DFT results

At the vdW-DF-C09 level, IrCu<sub>2</sub> (P-3m1) shows a lowest optical phonon at the zone centre (negative if imaginary) of 89.78 cm⁻¹.
At the r²SCAN + spin-orbit coupling level, platinum diselenide (R-3m) (remark: The undoped crystal's own electrons and holes change the coefficient by 10 μV/K or more up to 10¹⁹ per cm³ at 600 K and up to 10²⁰ at 900 K, and the second set's often at heavier doping and lower temperature too. Those values, of which some even have their sign reversed, hang on the gap, and on giving electrons and holes the same relaxation time. r2SCAN usually makes a gap too narrow. HSE06 gives these bands a gap of 0.76 eV) shows a undoped Seebeck coefficient (300 K) of -388 μV/K, a undoped Seebeck coefficient (600 K) of -244 μV/K and a undoped Seebeck coefficient (900 K) of -191 μV/K.
According to DFT-HSE06, Ni<sub>2</sub>PtSi (P4/mmm) has a calculated band gap of 0.0 eV.
According to r²SCAN+U+rVV10, Cs<sub>2</sub>RbMn<sub>3</sub>Cl<sub>9</sub> (R-3m) has a largest spin moment within a sphere of 4.47 μB.
At the DFT-r2SCAN level, Y4ZnSe2S (P2/m) shows an absorption of a small sphere in water (400 to 700 nm) of 28 μm²/μm³ and an absorption of a small sphere in water (700 to 1350 nm) of 9.1 μm²/μm³.
According to HSE06 + spin-orbit coupling, electrons in AgAlSnS4 (Imma) has a Seebeck coefficient at 600 K (doping 1e+18 per cm³) of -400 μV/K, a Seebeck coefficient at 600 K (doping 1e+19 per cm³) of -211 μV/K and a Seebeck coefficient at 600 K (doping 1e+20 per cm³) of -78 μV/K.
According to r²SCAN+rVV10, NbTcSe<sub>4</sub> (Cm) has a formation energy of -0.7 eV/atom.
According to r²SCAN + spin-orbit coupling, C<sub>20</sub>H<sub>16</sub>N<sub>2</sub>O<sub>8</sub> (P-1) has a valence spin splitting of 0.00 meV, a valence spin splitting coefficient α of 0.00 eV Å, a conduction spin splitting of 0.00 meV and a conduction spin splitting coefficient α of 0.00 eV Å.
According to PET-MAD-S 1.6 (machine-learned potential), TaNb3C4 (Pm-3m) has a volume of 11 Å³/atom.
At the the Hubbard-I limit (on PBEsol, with multiplets scaled to measurement) level, elpasolite Cs<sub>2</sub>KEuF<sub>6</sub> shows a charge-transfer energy from the filled bands to the 4f shell of 4.85 eV and a valence of the lanthanide in the Hubbard-I limit of 3.
According to DFT-r2SCAN, VPd<sub>2</sub> (Cmcm) has a net magnetic moment of 0.0 μB/atom.
At the DFT-r2SCAN level, AgRhS<sub>2</sub> (R-3m) shows a formation energy of -0.5 eV/atom.
At the r²SCAN shifted to the HSE06 gap level, SrHfTeO<sub>6</sub> (P-31c) shows an onset of direct absorption at 1 per μm of 5.38 eV, a calculated onset above band gap of 0.54 eV, an onset of direct absorption at 10 per μm of 5.83 eV, a direct absorption at 589 nm of 0.00 per μm and an efficiency of an ideal solar cell 0.5 μm thick by direct absorption of 0.0 %.
According to DFT-r2SCAN, the Ti<sub>2</sub>NiP<sub>5</sub> (100) surface (Pnma) (top layer P, then P) has a tensile surface stress averaged over directions of 1.0 N/m.
At the HSEsol level, the V<sub>N</sub>[0] defect in Ni<sub>6</sub>In<sub>2</sub>N (Fm-3m) (calculated in a cell of 36 atoms) (remark: doubtful: the average over energy may be far from the value at the Fermi level itself, and can even change the other way) shows a density of states within about 0.4 eV of the Fermi level of 0.368 states/eV per atom.
At the MACE-MPA-0+D3(BJ) (machine-learned potential) level, CdCl2-type nickel dioxide shows a lowest optical phonon at the zone centre (negative if imaginary) of 438.5 cm⁻¹.